DFT results

Q: What does r2SCAN+D3(BJ)-ATM give for Cs2AgGaF6 (space group Fm-3m, #225)?
A: The mean electronic dielectric constant ε_∞ is 2.529, the directionally averaged long-wavelength refractive index is 1.590 and the n_e − n_o is 0.000.

Q: What does r²SCAN give for LaRh3Be2 (space group P6/mmm, #191)?
A: The density is 8.79 g/cm3, the cohesion energy is 5.34 eV atom⁻¹ and the total density of states (TDOS) at E_F is 0.424 per eV per atom.

Task: estimate the r²SCAN result for CdGeO3 ilmenite (space group R-3) (at 300 K).
Answer: median MFP of heat-carrying phonons 59 nm, median v_g of heat-carrying phonons 3.4 km/s and median relaxation time τ of the heat carriers 18 ps

Task: estimate the r²SCAN result for Tl2CuMn2Se6 (space group C2/m, #12).
Answer: DOS at E_F with SOC 0.39 per eV per atom

Task: estimate the HSE result for Hf2TiRu (space group P4/mmm, #123).
Answer: density of electronic states g(E) within roughly 0.2 eV on either side of the Fermi level 0.797 states/eV per atom and average Fermi velocity 4.144 10⁵ m/s

Q: What does r²SCAN give for Rb3SrMg2F9 (space group P-3m1, #164)?
A: The volume per atom is 15.4 Å³ per atom.

Task: estimate the r2SCAN+rVV10 result for Mo2GaC(0001) on an InGaN2(100) [wurtzite (11-20)] substrate (remark: this method failed a lab check: work of separation).
Answer: work of separation 3.39 J m-2

Task: estimate the r²SCAN result for ordered LaAu2Sn0.5Ge1.5 (space group P-4m2, #115).
Answer: Re ε_r at 633 nm wavelength 0.33 and absorptive part ε_2 of the complex permittivity for 633 nm light 21

Q: What does HSE give for Cs2PaI5F (space group I4mm)?
A: The maximum absolute site-projected moment within Pa spheres is 0.76 Bohr magnetons.

Q: What does r²SCAN give for Na5Ho4Si4O16F (space group I-4, #82) (at 300 K)?
A: The a-axis phonon thermal conductivity κ_ph is 1.6 W/(m·K), the lattice thermal conductivity along the b axis is 1.6 W/(m·K) and the κ_L along c is 2.2 W/(m·K).

Q: What does r²SCAN give for La2NiAu3Ge4 (space group P-4m2)?
A: The DOS at E_F with SOC is 0.46 per eV per atom.

Task: estimate the r²SCAN result for Ac2NpO6 (space group Pnnm, #58).
Answer: separation of the two highest valence bands in the VBM spin channel 0.00 eV and magnitude of the VBM offset between spin channels 0.66 eV

Task: estimate the HISS result for Sr2CoO3Cl (space group P4/nmm, #129) (spins alternating (100) planes).
Answer: net magnetization 0.14 μB/atom

Q: What does r2SCAN+rVV10 give for Ho2SnI2 (space group P-3m1, #164)?
A: The ΔH_f is -1.28 eV atom⁻¹.

Task: estimate the r²SCAN result for Sr5Al2Sn7 (space group C2/m, #12).
Answer: average QTAIM atomic volume of Sr 21.9 Å³, average QTAIM atomic volume of Al 19.0 Å³ and average QTAIM atomic volume of Sn 41.5 Å³

Q: What does r2SCAN+U give for BaYbFe4O7 (space group P21)?
A: The electron effective mass is 26.00 m₀.

Task: estimate the LDA result for Ta2Pb (space group I4/mmm, #139).
Answer: lowest zone-center optical phonon frequency (negative if imaginary) 121.9 cm-1

Task: estimate the HSE06+SOC result for p-type carriers in BeP2 (space group C2/c, #15).
Answer: absolute Seebeck coefficient S(T = 300 K) at doping level N = 1e+18 cm⁻³ 481 μV K⁻¹, absolute Seebeck coefficient S(T = 300 K) at doping level N = 1e+19 cm⁻³ 289 μV K⁻¹, absolute Seebeck coefficient S(T = 300 K) at doping level N = 1e+20 cm⁻³ 124 μV K⁻¹ and absolute Seebeck coefficient S(T = 300 K) at doping level N = 1e+21 cm⁻³ 44 μV K⁻¹

Q: What does HSE give for Ag2Cu (space group P4/nmm, #129) (remark: doubtful: it includes the strain energy of another functional's geometry)?
A: The ΔH_f is 0.04 eV atom⁻¹.

Q: What does r²SCAN give for TiP-type ZrAs?
A: The lattice vibrational free energy at 50 K is 32 meV per atom, the lattice vibrational free energy at 100 K is 29 meV per atom, the lattice vibrational free energy at 200 K is 12 meV per atom, the lattice vibrational free energy at 298 K is -15 meV per atom, the lattice vibrational free energy at 600 K is -143 meV per atom and the lattice vibrational free energy at 1000 K is -373 meV per atom.

Q: What does MS0 give for ordered Ba0.25Sr0.5Ca0.25S (space group Cmmm, #65) (-3% biaxial strain in the (001) plane, other dimensions held)?
A: The directionally averaged hole effective mass (harmonic mean) is 0.584 m₀, the energy relative to the unstrained structure is 22.16 meV per atom and the mean in-plane stress σ_∥ (positive = tensile) is -4.362 GPa.

Task: estimate the r2SCAN0 result for orthorhombic perovskite NaOsO3.
Answer: theoretical energy gap 2.90 eV
Experimentally, NaOsO3 (Pnma) has a band gap of 0.1 eV (extrapolated to 0 K, by optical conductivity).

Q: What does GGA-PBEsol give for a Mn substitutional on Fe in Y2Fe2CSn2 (space group C2/m, #12) (1 in 8)?
A: The density of electronic states g(E) within roughly 0.4 eV on either side of the Fermi level is 0.633 states/eV per atom, the spin polarization P close to the Fermi level is -1.32 %, the net spin magnetization integrated over the cell is 0.347 Bohr magnetons and the maximum local spin moment is 0.471 Bohr magnetons.

Task: estimate the rVV10 result for a nanosheet of PoHgSe2 (space group C2/m, #12) (1 layer).
Answer: energy of cleavage 0.57 J m-2

Task: estimate the r²SCAN result for the (010) surface of NiCu3 (space group Pmmm) (ending in 2 Cu over NiCu).
Answer: work function Φ 4.61 eV

Q: What does r²SCAN give for La2Si4CN6 (space group Pnma, #62)?
A: The ΔH_f is -1.36 eV atom⁻¹.

Task: estimate the r²SCAN result for GaGe2Si (space group I-42d).
Answer: ΔH_f 0.10 eV atom⁻¹

Q: What does r²SCAN give for Cu3Ga3SiSe8 (space group P-4)?
A: The hull distance is 6 meV per atom, the cohesion energy is 3.57 eV atom⁻¹ and the density is 5.23 g/cm3.

Q: What does r2SCAN+SOC give for Pd4PtAu (space group P4/mmm, #123)?
A: The Au orbital magnetic moment (spin quantization axis along c) is 0.003 Bohr magnetons and the orbital moment of Au for a-axis magnetisation is 0.005 Bohr magnetons.

Task: estimate the r2SCAN+rVV10 result for a-Hf0.65Al0.3Sr0.05O1.8 (remark: a learned potential made the glass).
Answer: density 7.676 g/cm3, Young's modulus 144.208 GPa, cation coordination number (mean) 5.953, average bond length d_avg 2.077 Å and formation energy -3.565 eV atom⁻¹

Task: estimate the r2SCAN+rVV10 shifted to the HSE06 gap result for C4H4N4O2Zn (space group P21/c, #14).
Answer: n (λ = 589 nm, E at 37° to a) 1.63, refractive index n along [010] at λ = 589 nm 1.71 and principal refractive index at 589 nm (axis inclined 47° to c) 1.76

Q: What does r²SCAN give for Ba3Ga2GeSi (space group Imm2, #44)?
A: The Ge 4s electron count per atom (filled states) is 1.5, the centre of gravity of the occupied Ge 4s states with respect to the Fermi energy is -8.00 eV, the Ge 4p electron count per atom (filled states) is 3.7, the centre of gravity of the occupied Ge 4p states with respect to the Fermi energy is -1.79 eV, the Si 3p electron count per atom (filled states) is 3.6 and the centre of gravity of the occupied Si 3p states with respect to the Fermi energy is -1.81 eV.